Computed values

| compound | symmetry | experiment | theory | remark | result |
|---|---|---|---|---|---|
| amorphous Fe65Nb20B15 | - | - | r²SCAN | a learned potential made the glass | harmonic specific heat at 500 K 0.423 J g⁻¹ K⁻¹; harmonic specific heat at 600 K 0.429 J g⁻¹ K⁻¹ |
| TaNbW4Mo2 | P-4m2 | - | PET-OMat-S (machine-learned potential) | - | C44 94.23 GPa; Poisson's ratio νH in the Hill approximation 0.321; longitudinal wave speed cL in a polycrystal 5.134 km s⁻¹; shear sound speed (polycrystalline) 2.637 km s⁻¹; Debye temperature ΘD from the average sound velocity 345.5 K |
| LiO | P4_2/mnm | LiO (P63/mmc): optical gap 3.0 eV (powder, 295 K, UV/Vis diffuse reflectance) | HSE | - | computed E_gap 5.41 eV |
| CaZr2Pt3 | P4/mmm | - | r²SCAN | - | out-of-plane (c-axis) ρλ product 20.94 10⁻¹⁶ Ω m² |